crystal  space group  case  method  remark  result  observed
GaAl2P3  Cc  -  hybrid DFT (HSE06)  -  phonon thermal conductivity in the direction of highest conductivity at 300 K from HSE06 Boltzmann transport calculations 42.87 W/m-K  -
YCuZnP$_2$  P3m1, #156  -  DFT (r2SCAN)  -  m*$_{DOS}$ (electrons) 1.1 m_e; N$_C$ (300 K) 2.9e+19 cm^-3; splitting between the lowest and second-lowest conduction bands 1.70 eV; hole effective mass 0.27 m_e; m$_{dh}$* 0.51 m_e; valence band effective density of states N$_v$ at 300 K 9.1e+18 cm^-3  -
HfTi$_2$  P-62m, #189  -  DFT (r2SCAN)  -  average net Bader charge per Hf atom -0.52 e  -
Dy2Pt2In  P4/mbm  -  DFT (r2SCAN)  -  formation energy -1.2 eV per atom  -
NaLi3Mg4F12  Im-3  -  DFT (r2SCAN)  -  splitting of the top two valence bands 0.00 eV  -
VSnS$_2$Se$_2$  P-3m1, #164  -  PBEsol+DMFT  -  long-time d-shell moment in the paramagnet (maximum over sites) 0.844 μ_B; largest instantaneous d-shell magnetic moment 1.959 μ_B  -
PdSbSe  P2$_1$3, #198  -  DFT (r2SCAN)  -  free-carrier plasma energy without interband screening 2.91 eV; ħω of the lowest plasmon 6.22 eV; solar absorptivity of the opaque material 47 %; daylight transmittance of a 10 nm film 29 %; ⟨ε$_2$^inter⟩ (800–2500 nm) 33  -
Y$_6$CN$_2$S$_3$  C2/m, #12  -  DFT (r2SCAN)  -  Y 4d electron count per atom (filled states) 1.7; mean energy of the filled yttrium 4d states measured from the Fermi level -3.56 eV; C 2p electron count per atom (filled states) 3.4; mean energy of the filled carbon 2p states measured from the Fermi level -2.31 eV; N 2p electron count per atom (filled states) 4.2; mean energy of the filled nitrogen 2p states measured from the Fermi level -3.67 eV  -
phosphorus trioxide  R3m, #160  -  HSE06+D3  -  theoretical minimum direct energy gap 5.658 eV  -
Y$_3$O$_4$Br  Cmcm, #63  Se dopant on a Br site  r²SCAN with HSE06 band edges  -  emission FWHM at 300 K for electron capture in charge state 0 0.50 eV  -
CsAmSe$_2$  R-3m, #166  -  r²SCAN+rVV10  -  intensity reflection coefficient at 450 nm 16 %; intensity reflection coefficient at 550 nm 21 %; intensity reflection coefficient at 633 nm 20 %; intensity reflection coefficient at 650 nm 20 %  -
double perovskite barium indium niobate  -  -  DFT (r2SCAN)  -  incompressibility 157 GPa  -
ordered Mg$_{0.25}$Cd$_{0.25}$Zn$_{0.5}$Te (11-20) surface  P3m1, #156  d$_{slab}$ = 4.4 Å  r²SCAN+rVV10  -  surface ionisation energy 6.0 eV  -
NaLiSe  Pnma, #62  hole-type charge carriers  r²SCAN + SOC  -  thermoelectric power (TEP) at 600 K with doping of 1e+18 per cubic centimetre 670 μV K⁻¹; thermoelectric power (TEP) at 600 K with doping of 1e+19 per cubic centimetre 472 μV K⁻¹; thermoelectric power (TEP) at 600 K with doping of 1e+20 per cubic centimetre 281 μV K⁻¹; thermoelectric power (TEP) at 600 K with doping of 1e+21 per cubic centimetre 118 μV K⁻¹  -
Al8NP7  P-4m2  at 3 GPa  DFT (PBEsol)  -  lowest q = 0 optical phonon frequency ν$_{opt}$ (minus sign if imaginary) 114.0 1/cm; Tr(κ$_L$)/3 at 300 K 39.67 W/m-K; lattice thermal conductivity perpendicular to the c axis at 300 K 40.62 W/m-K; κ$_L$,c(300 K) 37.78 W/m-K; isotopically pure lattice thermal conductivity κ$_{pure}$ at 300 K, averaged over x, y and z 39.68 W/m-K  -
tetragonal perovskite SRO  I4/mcm, #140  +1.2% (100) biaxial strain  PET-OMat-S (machine-learned potential)  -  cell volume per atom 13 Å³ per atom  unstrained SrRuO3 (Pnma): volume 12.08 Å³/atom (diffraction)
K$_2$AgCdCl$_5$  Cmc2$_1$, #36  -  hybrid DFT (HSE06)  -  theoretical direct gap E$_g$^dir 3.67 eV; bandgap calculated with spin–orbit coupling (SOC) 3.61 eV  -
H$_6$B$_8$O$_{15}$  Pc, #7  -  hybrid DFT (HSE06)  -  theoretical E$_{gap}$ 9.6 eV  -
Ac$_2$H$_2$TeSe  P-3m1, #164  -  r²SCAN shifted to the HSE06 gap  -  photon energy at which the direct absorption coefficient reaches 1 μm⁻¹ 2.96 eV; theoretical onset energy in excess of the band gap E$_g$ 0.06 eV; photon energy at which the direct absorption coefficient reaches 10 μm⁻¹ 3.63 eV; α$_{dir}$(589 nm) 0.00 per μm; ideal solar cell efficiency η (thickness L = 0.5 μm, direct absorption) 4.8 %  -
Ca2MnSbO6  P-1  -  r²SCAN+U  -  vibrational contribution to the free energy at 50 K 65 meV atom⁻¹; vibrational contribution to the free energy at 100 K 63 meV atom⁻¹; vibrational contribution to the free energy at 200 K 55 meV atom⁻¹; vibrational contribution to the free energy at 298 K 40 meV atom⁻¹; vibrational contribution to the free energy at 600 K -45 meV atom⁻¹; vibrational contribution to the free energy at 1000 K -213 meV atom⁻¹  -
Nb3SIBr3Cl3  P3m1  -  r²SCAN+rVV10  -  V$_{zz}$ at the Br nucleus 17.7 ×10²¹ V/m²; bromine electric field gradient (EFG) asymmetry parameter 0.93; magnitude of C$_Q$(Br) 132 MHz; highest zero-field quadrupole resonance frequency of the Br nuclei 75.0 MHz; V$_{zz}$ at the Cl nucleus -5.66 ×10²¹ V/m²; chlorine electric field gradient (EFG) asymmetry parameter 0.24  -
Ca$_6$Pd$_5$In  Immm, #71  -  DFT (r2SCAN)  -  cell volume per atom 23 Å³ per atom  -
Sr2LaMn2O7  I4/mmm  -  r²SCAN+U  -  average volume of strontium atoms by Bader partitioning 16.2 Å^3; average volume of lanthanum atoms by Bader partitioning 17.0 Å^3; average volume of manganese atoms by Bader partitioning 6.8 Å^3; average volume of oxygen atoms by Bader partitioning 12.5 Å^3  -
CaF2  Pnma  -  PET-OMAD-S (machine-learned potential)  without LO-TO splitting  highest phonon wavenumber at q = 0 (without LO–TO splitting) 412 1/cm  CaF2 (fluorite, Fm-3m): highest zone-centre phonon 323 cm⁻¹ (single crystal, 300 K, Raman spectroscopy)